compound & space group & case & theory & remark & result & observed \\
\hline
DyMg & Pm-3m, No. 221 & - & r²SCAN & - & ε1 at 633 nm -1.9; imaginary part of the dielectric constant at a wavelength of 633 nm 19 & - \\
ScTiN2 & R-3m, No. 166 & wavelength: 633, thickness: 10 & r²SCAN & - & smallest principal plasma frequency ħω_p 5.62 eV; ratio of the second-largest to the largest principal plasma energy 1; transparency bandwidth above the lowest plasmon energy 0.00 eV; optical reflectivity at a wavelength of 633 nm 25 %; plasmonic FOM (−Re ε/Im ε) at 633 nm 0.09; CIE 1976 lightness (L*) 51 & - \\
trigonal La2O3 (01-11) covered by Al (110) & - & - & r2SCAN+rVV10 & this method failed a lab check: work of separation & W_sep 1.09 J/m² & - \\
YSe2 & P2_1/c, No. 14 & - & r2SCAN + spin-orbit coupling & The undoped crystal's own electrons and holes change the coefficient by 10 μV/K or more up to 10¹⁹ per cm³ at 600 K and up to 10¹⁹ at 900 K, and the second set's often at heavier doping and lower temperature too. Those values hang on the gap, and on giving electrons and holes the same relaxation time. r2SCAN usually makes a gap too narrow. HSE06 gives these bands a gap of 0.54 eV & undoped Seebeck coefficient at 300 K 341 μV K⁻¹; undoped Seebeck coefficient at 600 K 227 μV K⁻¹; undoped Seebeck coefficient at 900 K 191 μV K⁻¹ & - \\
Ba2AgNpSe5 & Cmc2_1, No. 36 & - & r2SCAN+rVV10 & - & crystal binding energy relative to isolated atoms 4.51 eV per atom; crystallographic density Dx 6.45 g/cm^3; E_form (SOC) -1.618 eV per atom & - \\
Y4ScRh5 & P4/mmm, No. 123 & - & r²SCAN & - & unscreened free-carrier plasma energy ħω_p 4.59 eV; ħω of the lowest plasmon 10.82 eV; plasmonic FOM (−Re ε/Im ε) at 633 nm 0.50; solar absorptance of an opaque sample 40 %; luminous transmittance of a 10 nm thick film 46 %; hyperbolic bandwidth 0.00 eV & - \\
YCa2SbO6 & R3 & - & SevenNet-0 (machine-learned potential) & - & C44 71.49 GPa; ν (Hill average) 0.287; aggregate compressional wave velocity VP 6.778 km s⁻¹; S-wave velocity of the polycrystalline material 3.706 km s⁻¹; elastic Debye temperature θD 512.1 K & - \\
reidite (ZrSiO4) & - & at 15 GPa & r²SCAN & - & V/N 9.3 Å³ per atom & ZrSiO4 (I41/a) at ambient pressure: volume = 9.81 Å³/atom (diffraction) \\
Au2AlGaSe4 & I-4, No. 82 & - & r2SCAN0 & - & theoretical energy band gap 1.56 eV & - \\
Ca4Bi2O & P2_1/m, No. 11 & - & r2SCAN+rVV10 & - & conduction-band effective mass at 15° from the a axis 0.11 m0; electron effective mass along [010] 0.12 m0; electron effective mass at 15° from c* 0.25 m0 & - \\
Ba2CdIn2O6 & C2/m, No. 12 & - & HSE & - & V/N 17.8 Å³ per atom & - \\
YPt2Cu2 & I4/mmm, No. 139 & - & r²SCAN & - & lightness (L*) 77; redness (a*) 3; CIELAB b* (+ yellow, − blue) 2; CIELAB chroma 4 & - \\
ScZnInGa & Pmmm, No. 47 & - & r²SCAN & - & average Sc Bader charge 1.41 e; average Zn Bader charge -0.36 e; average In Bader charge -0.38 e; average Ga Bader charge -0.67 e & - \\
La2Ni4GeP3 & P-4m2, No. 115 & - & r²SCAN & - & lightness (L*) 73; redness (a*) 2; CIELAB b* (+ yellow, − blue) 2; CIELAB chroma 2 & - \\
MgRh8 & I4/mmm, No. 139 & - & r²SCAN & - & resistivity–mean free path product along the worst axis 8.61 ×10⁻¹⁶ Ω m²; charge-current spin polarization Pj 23 % & - \\
BaSn2 & P-3m1, No. 164 & (0001) slab, terminated by half a layer of Ba, with Sn beneath & r²SCAN & - & perpendicular relaxation of the outermost barium atoms away from the slab's central plane -0.49 Å & - \\